Calculated properties

monoclinic Ag8Cd3MnSn4Te12SeS3 [Pm] by r2SCAN+rVV10 => maximum on-site magnetic moment 4.26 μ_B, saturation magnetisation μ_0M_s 0.00 T, lowest energy among non-FM spin configurations, referenced to FM -10 meV per magnetic atom
V5Ge3 [P63/mcm] by DFT-r2SCAN => maximum on-site magnetic moment 1.47 μ_B, saturation magnetisation μ_0M_s 0.17 T, unsigned degree of spin polarisation at E_F 20 %
orthorhombic Mn2CoSn [Imm2] by DFT-r2SCAN => maximum on-site magnetic moment 3.71 μ_B, saturation magnetisation μ_0M_s 0.00 T, unsigned degree of spin polarisation at E_F 0.00 %; vs experimental value: Mn2CoSn (F-43m): saturation moment per atom = 0.745 μB (polycrystal, 5 K, SQUID)
orthorhombic Li4MgMnN4 [Pmmn] by r2SCANh => maximum on-site magnetic moment 0.87 μ_B, saturation magnetisation μ_0M_s 0.00 T, lowest energy among non-FM spin configurations, referenced to FM -3 meV per magnetic atom
hexagonal terbium manganite by DFT-r2SCAN (remark: 4f moments left out; the magnetic order is undecided) => maximum on-site magnetic moment 3.17 μ_B, saturation magnetisation μ_0M_s 0.25 T, lowest energy among non-FM spin configurations, referenced to FM -36 meV per magnetic atom
monoclinic FeNi15Sb4 [P2_1/m] by DFT-r2SCAN (remark: the magnetic order is undecided) => maximum on-site magnetic moment 3.26 μ_B, saturation magnetisation μ_0M_s 0.27 T, unsigned degree of spin polarisation at E_F 21 %, lowest energy among non-FM spin configurations, referenced to FM 0.0 meV per magnetic atom
monoclinic FeAl(BO3)2 [C2] by r2SCAN+U => maximum on-site magnetic moment 4.05 μ_B, saturation magnetisation μ_0M_s 0.00 T, lowest energy among non-FM spin configurations, referenced to FM -49 meV per magnetic atom
G-phase Hf6Co16Ge7 by DFT-r2SCAN => maximum on-site magnetic moment 1.26 μ_B, saturation magnetisation μ_0M_s 0.00 T, unsigned degree of spin polarisation at E_F 0.00 %, lowest energy among non-FM spin configurations, referenced to FM -37 meV per magnetic atom
tetragonal HoFe2Ge2 [I4/mmm] by DFT-r2SCAN (remark: 4f moments left out) => maximum on-site magnetic moment 2.76 μ_B, saturation magnetisation μ_0M_s 0.75 T, unsigned degree of spin polarisation at E_F 4 %, lowest energy among non-FM spin configurations, referenced to FM 34 meV per magnetic atom; vs experimental value: saturation moment per atom = 1.94 μB (along c, 2 K, SQUID magnetisation at 55 kOe)
Ga2Cr7Te16 [R-3m] by r2SCAN+rVV10 => maximum on-site magnetic moment 3.25 μ_B, saturation magnetisation μ_0M_s 0.00 T, unsigned degree of spin polarisation at E_F 0.00 %, lowest energy among non-FM spin configurations, referenced to FM -13.6 meV per magnetic atom
tetragonal Mn4Co3Po [P4mm] by DFT-r2SCAN (remark: the magnetic order is undecided) => maximum on-site magnetic moment 3.62 μ_B, saturation magnetisation μ_0M_s 0.00 T, unsigned degree of spin polarisation at E_F 0.00 %, lowest energy among non-FM spin configurations, referenced to FM -77.4 meV per magnetic atom
triclinic AgGeF6 [P-1] by r2SCAN+rVV10 => maximum on-site magnetic moment 0.62 μ_B, saturation magnetisation μ_0M_s 0.00 T, lowest energy among non-FM spin configurations, referenced to FM -1 meV per magnetic atom